DFT results

formula & space group & theory & Co spin moment [Bohr magnetons] & O spin moment [Bohr magnetons] & measured \\
\hline
brownmillerite-type Sr$_2$Co$_2$O$_5$ & Ima2 & PBE+D3 & 2.44 & 0.34 & ordered moment 3.12 μB (for Co, give or take 0.13, the larger of two, on the octahedral site, at 10 K, by neutron diffraction, on a powder) \\